cubic Mg₆O₈Ti (Fm3̄m, No. 225), Nb dopant on a Ti site | r2SCAN with HSE06 band edges (remark: further charges may be stable) | ZPL energy for hole capture by the 0 charge state: 4.33 eV | structural relaxation energy after a defect of charge 0 captures a hole: 1.05 eV | average phonon energy ⟨ħω⟩ for hole trapping at a defect of charge 0: 79 meV | lower-bound Huang-Rhys factor for capture of a hole by the defect with charge 0: 13.2 | emission maximum assuming radiative hole capture by a center of charge 0: 3.28 eV
rhombohedral AlF₆Na₂Tl (R3, No. 146) | HSE06 | calculated band-gap energy: 6.09 eV
tetragonal CoCuZr₂ (P4/mmm, No. 123) | r2SCAN | reflectance trough wavelength: 480 nm | reflectance at the local minimum of the reflection spectrum: 39 %
CsRb4K3F8 (R-3m) | r2SCAN shifted to the HSE06 gap | lowest photon energy with direct absorption coefficient α_dir ≥ 1 μm⁻¹: 7.81 eV | calculated E_onset − Eg: 0.39 eV | lowest photon energy with direct absorption coefficient α_dir ≥ 10 μm⁻¹: 8.73 eV | direct contribution to the absorption coefficient at 589 nm: 0.00 per μm | ideal solar cell efficiency η (thickness L = 0.5 μm, direct absorption): 0.0 %
triclinic AsCdP₃Sn₂Zn (P1, No. 1), -1% (001) biaxial strain | MACE-MPA-0 (machine-learned potential) | lowest zone-center optical phonon frequency (negative if imaginary): 58.60 cm-1
monoclinic BF₃Gd₂O₃ (P2₁/c, No. 14), 155Gd Mössbauer parameters | r2SCAN | average isomer shift relative to the SmPd₃ source: 0.61 mm/s
triclinic Fe₉Se₁₀ (P1̄, No. 2) | r2SCAN | calculated band-gap energy: 0.00 eV
trigonal SrMg₂Sb₂ (0001)/orthorhombic SrHfO₃ (010) heterojunction | r2SCAN+rVV10 with HSE06 band edges | valence band offset of SrMg₂Sb₂ with respect to SrHfO₃: 3.95 eV | conduction band offset of SrMg₂Sb₂ with respect to SrHfO₃: -0.502 eV
orthorhombic cobalt tellurite (CoTeO₃) (Pnma, No. 62) | r2SCAN | calculated band-gap energy: 1.48 eV
C2HgN2S2 (P21/c) | PET-MAD-S 1.6+D3(BJ) (machine-learned potential) (remark: without LO-TO splitting) | highest-frequency Γ mode without LO–TO splitting: 2121 cm-1; vs measured: C2HgN2S2 (C2/m): highest zone-centre phonon 2112 cm⁻¹ (Raman spectroscopy)
orthorhombic disodium tellurate (Na₂TeO₄) (Pbcn, No. 60), electron carriers | r2SCAN + SOC | thermoelectric power (TEP) at 900 K with doping of 1e+18 per cubic centimetre: -560 μV K⁻¹ | thermoelectric power (TEP) at 900 K with doping of 1e+19 per cubic centimetre: -363 μV K⁻¹ | thermoelectric power (TEP) at 900 K with doping of 1e+20 per cubic centimetre: -176 μV K⁻¹
monoclinic CuNbO₃ (C2/m, No. 12), (001) in-plane biaxial strain of +2.4%, no out-of-plane cell relaxation | r2SCAN | lowest zone-center optical phonon frequency (negative if imaginary): 37.91 cm-1